First-principles data

C2H2N2S2 in Pbca, at 4.5 gigapascals by DFT (LDA) -> average volume per atom 10.8 Å³ per atom; vs experiment: C2H2N2S2 (Pbca) at ambient pressure: volume 14.53 Å³/atom (296 K, diffraction)